Calculated properties

Q: What does r2SCAN give for ScIn [P4/mmm]?
A: The ε″ (interband, 0.5 eV) is 36, the ε″ (interband, 0.75 eV) is 26, the ε″ (interband, 1 eV) is 27, the ε″ (interband, 1.25 eV) is 14, the ε″ (interband, 1.5 eV) is 16 and the ε″ (interband, 2 eV) is 16.

Q: What does PET-OMAD-S (machine-learned potential) give for Li2MgSiSe3S [P1]?
A: The formation energy is -1.0 eV/atom.

Task: estimate the r2SCAN+D3(BJ)-ATM+SOC result for AgLiC2 [P-6m2].
Answer: atomic volume 16 Å3/atom

Q: What does r2SCAN+rVV10 with HSE06 band edges give for Zr on Bi's site in rhombohedral Bi2Te3 [R-3m] (remark: further charges may be stable)?
A: The trap level Et − Ev (+/0) is 0.85 eV and the trap depth Ec − Et (+/0) is 0.00 eV.

Q: What does r2SCAN+rVV10 give for an AlAs (110)/BaCu4S3 (011) stack?
A: The W_sep is 1.04 J/m², the minimum atom–atom distance between film and substrate is 2.24 Å and the interface dipole (ID) is 0.295 eV.

Task: estimate the r2SCAN result for spinel Fe2CdO4.
Answer: formation energy -1.5 eV/atom
As measured, it has a formation enthalpy of -1065 kJ/mol (298 K).

Task: estimate the Boltzmann equation in the hybrid HSE06 result for InAl4N5 [I-4m2] (temperature: 300).
Answer: orientation-averaged phonon thermal conductivity at room temperature calculated with the HSE06 hybrid functional 101.0 W/m-K, HSE06 Boltzmann-transport lattice thermal conductivity κl along the poorest-conducting direction at room temperature 42.25 W/m-K, ratio of largest to smallest principal lattice thermal conductivity at room temperature from the phonon Boltzmann equation at the HSE06 level 3.09, mean relative phonon linewidth at room temperature (BTE, HSE06) 0.20 % and HSE06 BTE fraction of phonon thermal conductivity arising from intermode tunneling at room temperature 0.00 %

Task: estimate the r2SCAN result for HfScSb [P4/nmm].
Answer: compression modulus 94 GPa

Q: What does r2SCAN+rVV10 give for Bi2CaSr2 [P-3m1] (remark: without LO-TO splitting)?
A: The top zone-centre optical mode is 140 cm⁻¹.

Task: estimate the r2SCAN result for the (611) face of Sc4Te3 [I-43d].
Answer: surface energy per unit area 0.8 J/m²

Q: What does r2SCAN give for AlPt3GeSi [P21/c]?
A: The formation energy is -0.8 eV/atom.

Task: estimate the r2SCAN + SOC result for Zn4CuFe [Cmmm].
Answer: magnetic anisotropy energy density 0.38 MJ/m³, μ₀H_a 2.6 T, magnetic hardness parameter κ 1.93, theoretical limit of the magnetic energy product (BH)_max 25 kJ/m³ and net spin magnetization 0.36 T

Task: estimate the Boltzmann equation in PET-MAD, on a structure that the potential relaxed and DFT didn't result for CuPdO2 [Pmna] (temperature: 300).
Answer: average lattice thermal conductivity at room temperature from the Boltzmann transport equation with a machine-learned potential 35.61 W/m-K, lattice thermal conductivity (LTC) along the highest-LTC direction, MLFF-based BTE, 300 K 37.78 W/m-K, MLIP-BTE phonon thermal conductivity at room temperature, minimised over all directions 32.05 W/m-K, max/min LTC anisotropy at room temperature (MLIP-BTE) 1.18, isotopically pure mean κL at room temperature (MLIP, BTE) 37.17 W/m-K and average phonon linewidth-to-frequency ratio at room temperature from the Boltzmann transport equation with a machine-learned interatomic potential 0.90 %

Q: What does PBEsol give for Fe3C [R-3c] (two-up, one-down spin sequence)?
A: The magnetic moment per atom is 0.3 Bohr magnetons per atom.
Experimentally, Fe3C (cementite, Pnma) has a saturation moment per atom of 1.2 μB (291 K, average per Fe atom at 18 C).

Task: estimate the r2SCAN, from the optical spectrum result for A15 PtTi3.
Answer: intraband plasma energy ħω_p 3.13 eV

Task: estimate the r2SCAN+rVV10 result for a SrPd2 (100)/Cu2HgSiTe4 (001) stack.
Answer: minimum atom–atom distance between film and substrate 2.49 Å and interface dipole (ID) -1.99 eV

Q: What does vdW-DF2 give for C5H4O3 [P21/c] (P = 8 GPa)?
A: The mh* (harmonic average over directions) is 3.178 mₑ.

Q: What does r2SCAN give for AlHf4AsN2 [P-6m2]?
A: The spectral reflectance R(λ) at 450 nm is 56 %, the spectral reflectance R(λ) at 550 nm is 52 %, the spectral reflectance R(λ) at 633 nm is 51 % and the spectral reflectance R(λ) at 650 nm is 52 %.

Q: What does r2SCAN+rVV10 give for β-NaFeO2-type ZnGeN2?
A: The magnetic moment per atom is 0.0 Bohr magnetons per atom.

Task: estimate the r2SCAN+rVV10 with HSE06 band edges result for Ga2Se3 (010) contacted by Ag (100) (remark: this method failed a lab check: a barrier's change between two metals on one substrate).
Answer: electron Schottky barrier 1.10 eV and hole Schottky barrier 0.956 eV

Task: estimate the HSE06 result for SnAgLaSe3 [P21/m].
Answer: calculated direct gap Eg^dir 1.82 eV, calculated Eg (with SOC) 1.62 eV and calculated Eg^dir (with SOC) 1.79 eV

Task: estimate the r2SCAN result for IrLaAsF [P4/nmm].
Answer: mean atoms-in-molecules (AIM) charge on La 1.84 e, mean atoms-in-molecules (AIM) charge on Ir -0.60 e, mean atoms-in-molecules (AIM) charge on As -0.38 e and mean atoms-in-molecules (AIM) charge on F -0.85 e

Q: What does mTASK give for AgAu4La [F-43m]?
A: The DOS within ~0.4 eV of EF is 0.471 states/eV per atom.

Task: estimate the HSE06+D3(BJ) result for C4F12O5Sb2 [C2/c] (P = 3 GPa).
Answer: calculated band gap 6.2 eV

Task: estimate the r2SCAN+rVV10 result for Pr2O2Se [P-3m1].
Answer: atomic volume 20 Å3/atom
Experimentally, it has a volume of 19.66 Å³/atom (diffraction).

Task: estimate the r2SCAN+rVV10 result for EuK2P2S7 [C2].
Answer: Js 0.22 T and P(EF) 72 %

Task: estimate the r2SCAN result for MoNbHf [Imma].
Answer: CIE 1976 lightness 84, CIELAB a* -3, CIELAB b* 1 and chroma (C*ab) 3

Task: estimate the r2SCAN result for Pd3Na4KF12 [Im-3].
Answer: calculated band gap 0.0 eV

Q: What does r2SCAN+rVV10 give for C26H26Cu2N8O8 [P-1]?
A: The first-order pressure coefficient of the electronic gap is 33.4 meV/GPa, the calculated V(dE_g/dV) is -0.43 eV, the calculated direct band gap deformation potential ∂Eg,dir/∂ln V is 0.63 eV and the bulk modulus B is 13.0 GPa.

Task: estimate the r2SCAN, against HSE06's band edges result for zinc incorporated on the magnesium sublattice (ZnMg) in Mg3B2N4 [I213].
Answer: donor ionization energy 3.88 eV and distance of the deepest charge transition level from the closer band edge 0.83 eV

Q: What does PET-OMat-S (machine-learned potential) give for NiCo2W3Ti6 [Cmmm]?
A: The G_VRH is 56.55 GPa, the VRH-averaged elastic modulus E is 152.8 GPa, the highest Γ-point phonon frequency of the simulation cell is 299.2 cm⁻¹, the formation energy referenced to the P4/mmm phases of Ti2WCo and Ti2WNi is 2.911 meV atom⁻¹, the Poisson's ratio (Hill) is 0.351 and the longitudinal wave speed cL in a polycrystal is 5.082 km/s.

Task: estimate the r2SCAN result for Ni11Ti3H2 [Cmmm].
Answer: compression modulus 212 GPa